Simulation summary

Ba3CoRu2O9 [P-3m1] | r2SCAN+U | shear modulus 77.2 GPa | elastic modulus (E) 197 GPa | ν 0.28 | density 6.93 g/cc | B 149 GPa | universal anisotropy index A^U 0.30
Mg2Ru5GaB2 [Pmc21] | r²SCAN | shear modulus 82.8 GPa | elastic modulus (E) 218 GPa | ν 0.32 | density 8.37 g/cc | B 198 GPa | universal anisotropy index A^U 0.30
LaMg [Cmcm] | HSE (remark: doubtful: it relaxed to a cell whose proportions differ from the given one's by over 8%) | mean atomic volume 33.0 Å³ per atom; vs measured: LaMg (Pm-3m): volume 31.05 Å³/atom (diffraction)
Nb3Fe8Ni [R3m] | r2SCAN + spin-orbit coupling | Ni orbital magnetic moment (spin quantization axis along c) 0.087 μB | orbital moment of Ni for a-axis magnetisation 0.094 μB
Y6C2Bi3 [I4/mmm] | r2SCAN+rVV10 (remark: metallic, and in good metals electrons carry most of the heat) | B/G ratio 1.77 | longitudinal wave speed c_L 4.17 km s⁻¹ | shear wave velocity 2.37 km s⁻¹ | Debye-averaged speed of sound 2.63 km s⁻¹ | Debye temp. 264 K | minimum lattice contribution to the thermal conductivity 0.56 W/mK
LaVGe3 [P63/mmc] | r²SCAN | intraband plasma frequency 0.69 eV | root-mean-square Fermi velocity 1.86 ×10⁵ m/s | ρ_0 × λ 221 ×10⁻¹⁶ Ω m² | smallest principal plasma frequency 0.57 eV | largest principal value of ω_p 0.74 eV | resistivity × MFP along the best axis 193 ×10⁻¹⁶ Ω m²
Fe7Sn [Im-3m] | r²SCAN | density 8.26 g/cc | E_hull (compound itself excluded from the hull) 76 meV per atom | E_coh 4.41 eV per atom | DOS at E_F 0.47 per eV per atom
V5W3O20 [P1] | r2SCAN+U | second-order elastic constant C44 36.7 GPa | second-order elastic constant C55 57.9 GPa | second-order elastic constant C66 56.2 GPa | second-order elastic constant C14 -0.6 GPa | second-order elastic constant C15 -0.2 GPa | second-order elastic constant C16 -0.1 GPa
Sc4ZrCo [C2/m] | r²SCAN | bulk elastic modulus 66 GPa
SrCr4Se8 [R-3m] | r2SCAN+rVV10 | total magnetic moment per atom 0.81 μ_B/atom
RbTlBeCl4 [P21/m] | r2SCAN+rVV10 | hole effective mass along b 1.2 m_0 | hole effective mass m_h* at 2° to the [101] axis 1.7 m_0 | hole effective mass m_h* at 21° to the [10−1] axis 28 m_0
tistarite (titanium sesquioxide) | RPBE | Ti spin magnetic moment m_s 0.00 μB
MgZr3Mn2 [P4/mmm] | r²SCAN | interband ε_2 at 3 eV 11 | interband ε_2 at 5 eV 7.2
MoMn3AlAs4 [P4/m] | r2SCAN+rVV10 | largest atomic magnetic moment 3.46 μB | μ_0M 0.00 T | modulus of the electron spin polarization P(E_F) 0.00 % | FM stabilisation energy against the most favourable competing order -66 meV per magnetic atom
Ta4FeC2 [Cmcm] | r²SCAN | size of the spin moment per iron atom with spin-orbit interaction included 1.70 μB | net spin moment with SOC 1.47 μB per formula unit
Mg4AuGa [I422], using the Mg4CuGa cell parameters | HSE | lowest ω_opt(Γ) (< 0 if imaginary) 95.00 1/cm
Tl2TiCl5 [Pmmm] | r2SCAN+U+rVV10 | Tl 6s PDOS per atom integrated over occupied states 2.0 | occupied Tl 6s band centre relative to the VBM -4.16 eV | Tl 6p PDOS per atom integrated over occupied states 0.7 | Ti 3d PDOS per atom integrated over occupied states 2.4 | Cl 3p PDOS per atom integrated over occupied states 5.5 | occupied Cl 3p band centre relative to the VBM -2.96 eV
MgZn10Ga2 [Fmmm] | r²SCAN | interband ε_2 at 3 eV 9.4 | interband ε_2 at 5 eV 1.9
K2MgB4N4H20 [I41/a] | r²SCAN | mean Bader basin volume V_Bader of K 21.5 Å³ | mean Bader basin volume V_Bader of Mg 5.6 Å³ | mean Bader basin volume V_Bader of B 3.1 Å³ | mean Bader basin volume V_Bader of N 17.0 Å³ | mean Bader basin volume V_Bader of H 8.8 Å³
Ti2CTe [R3m] | r²SCAN | interband ε_2 at 0.5 eV 54 | interband ε_2 at 0.75 eV 45 | interband ε_2 at 1 eV 33 | interband ε_2 at 1.25 eV 24 | interband ε_2 at 1.5 eV 23 | interband ε_2 at 2 eV 16
α-hafnium oxide phosphate, at a temperature of 600 K | r²SCAN | median group velocity of heat-carrying phonons along the direction of lowest thermal conductivity 1.6 km s⁻¹ | median lifetime of heat-carrying phonons along the direction of lowest thermal conductivity 8.0 ps
Ni8AlAs2 [Immm] | r²SCAN | hyperbolic bandwidth 0.00 eV | average interband ε₂ between 800 and 2500 nm 50
(10-14) GaMoF6 surface [R-3], F termination above F and GaMoF2, from the bulk band edges | r2SCAN+U | valence band maximum below the vacuum level 8.32 eV
bismuth fluoride [Pnma] | r²SCAN | mean atomic volume 13.9 Å³ per atom; vs measured: BiF3 (Fm-3m): volume 12.09 Å³/atom (295 K, diffraction)
MnSnVF6 [P-31c] | r2SCAN+U | E_f -2.72 eV per atom
Ra3Ir2O9 [R-3c] | r²SCAN | total magnetic moment per atom 0.00 μ_B/atom
(101) Rb7Au5O2 surface [Immm], Au termination above 2 Rb, from the bulk band edges | HSE | valence band maximum below the vacuum level 3.92 eV
BaSnZr2O6 [Imm2] | SevenNet-l3i5+D3(BJ) (machine-learned potential) (remark: without LO-TO splitting) | highest Γ-point phonon frequency 775 1/cm
Hg2In2Te [R-3m] | r2SCAN+rVV10 | E_f -0.17 eV per atom
ThZrF8 [P21/c] | r2SCAN + spin-orbit coupling | spin splitting ΔE_VB 0.00 meV | valence-band spin-splitting constant 0.00 eV Å | spin splitting of the conduction band 0.00 meV | conduction-band spin-splitting coefficient α 0.00 eV Å
Rb3ZnNi2F9 [P-3m1] | r2SCAN+U | site-averaged Ni spin moment (incl. induced contributions) 2 μB
Hf3TaZn2 [P4/mmm] | r²SCAN | mean atomic volume 18.6 Å³ per atom